KU2Se6 (Immm): theory against experiment

Volume
- expt.: 27.17 Å³/atom (153 K, diffraction)
- calculated, DFT-r2SCAN: 27.77 Å³/atom
- calculated, MACE-MPA-0 (machine-learned potential): 27.53 Å³/atom
- calculated, DFT-PBEsol: 25.77 Å³/atom
- calculated, DFT-PBE: 27.61 Å³/atom
- calculated, r2SCAN+rVV10: 27.11 Å³/atom